Simulation summary

orthorhombic sodium lead bismuth telluride NaPbBiTe3 in Imm2, orthorhombic | hybrid DFT (HSE06) | computed E_gap: 0.40 eV
Li2PbCl6 in R-3 | hybrid DFT (HSE06) | computed E_gap: 2.95 eV
CaRu2Al2B in P4/mmm | r2SCAN+rVV10 | computed E_gap: 0.00 eV
tetragonal AlB2P2As in I-4m2, tetragonal | mBJ | computed E_gap: 1.35 eV
monoclinic potassium barium vanadium selenide KBaVSe4 in P21/m, monoclinic | DFT (PBE) | computed E_gap: 0.97 eV
hexagonal Pd2Ge | DFT (r2SCAN) | computed E_gap: 0.00 eV
orthorhombic MoTi3Si3Ge in Pmm2, orthorhombic | r2SCAN+rVV10 | computed E_gap: 0.00 eV
monoclinic lithium copper tantalum oxide Li2CuTaO4 in P21/c, monoclinic | hybrid DFT (HSE06) | computed E_gap: 3.55 eV
hexagonal LaMgIn intermetallic in P-62m, hexagonal | DFT (r2SCAN) | computed E_gap: 0.00 eV
Li2CdSe2 in P3m1 | hybrid DFT (HSE06) | computed E_gap: 2.08 eV
zinc blende ZnTe, +1% biaxial strain in the (111) plane, other dimensions held | RPBE | computed E_gap: 0.90 eV [measured: unstrained ZnTe (F-43m): band gap = 2.26 eV (bulk)]
rhombohedral silver niobium fluoride AgNbF6 in R-3, rhombohedral | hybrid DFT (HSE06) | computed E_gap: 4.46 eV
orthorhombic Pt2HgZn intermetallic in Pmmm, orthorhombic | DFT (r2SCAN) | computed E_gap: 0.00 eV
ZnO in F-43m, -1.5% uniaxial strain along [111] | PBEsol+D3(BJ) | computed E_gap: 0.83 eV [measured: unstrained ZnO (zinc blende, F-43m): band gap = 3.27 eV]
L12 Cu3Pt, +1.2% uniaxial strain along [001] | DFT (PBEsol) | computed E_gap: 0.00 eV [measured: unstrained Cu3Pt (ordered L1_2, Pm-3m): band gap = 0 eV (metallic, no gap)]
tetragonal potassium titanium nickel arsenide K2TiNiAs2 in P-4m2, tetragonal | hybrid DFT (HSE06) | computed E_gap: 0.58 eV
orthorhombic cesium calcium aluminum telluride CsCaAlTe3 in Cmcm, orthorhombic | DD-r2SCANH with spin-orbit coupling | computed E_gap: 2.52 eV
hexagonal aluminum metaborate in P63mc, hexagonal | hybrid DFT (HSE06) | computed E_gap: 9.18 eV
trigonal cadmium zinc telluride CdZnTe2 in P3m1, trigonal | rSCAN | computed E_gap: 1.21 eV
monoclinic thallium scandium telluride TlScTe3 in P21/c, monoclinic | hybrid DFT (HSE06) | computed E_gap: 1.39 eV
orthorhombic manganese selenate in Cmcm, orthorhombic | hybrid DFT (HSE06) | computed E_gap: 3.43 eV
TlPSe2S in Cmmm | r2SCAN+rVV10 | computed E_gap: 1.03 eV
orthorhombic LaInO3 in Pnma | DFT (r2SCAN) | computed E_gap: 3.50 eV
half-Heusler NiScSb in F-43m, cubic, -0.5% biaxial strain in the (111) plane | hybrid DFT (HSE06) | computed E_gap: 0.38 eV [measured: unstrained NiScSb (F-43m): band gap = 0.38 eV (Arrhenius fit of resistivity)]
tetragonal Ga3NP2 in I-4m2, tetragonal, -0.75% biaxial strain in the (001) plane | DFT (PBEsol) | computed E_gap: 0.16 eV
rhombohedral magnesium hafnium nitride MgHfN2 in R-3m, rhombohedral | hybrid DFT (HSE06) | computed E_gap: 2.18 eV
ScPd2Ga in Fm-3m | rev-vdW-DF2 | computed E_gap: 0.00 eV
CdO in Fm-3m, at 2 GPa | WC | computed E_gap: 0.00 eV [measured: CdO (Fm-3m) at ambient pressure: optical gap = 2.1 eV (mostly optical values, may exceed electronic gap)]
ZnMoO4·H2O in P-1 | QSGW | computed E_gap: 7.37 eV
tetragonal Mg2HgIn intermetallic in P4/mmm, tetragonal | DFT (r2SCAN) | computed E_gap: 0.00 eV
Al2PN in R3m | DFT (r2SCAN) | computed E_gap: 0.00 eV
tetragonal Pm2AsS in I41/amd, tetragonal | r2SCAN+rVV10 (remark: 4f levels left out) | computed E_gap: 0.00 eV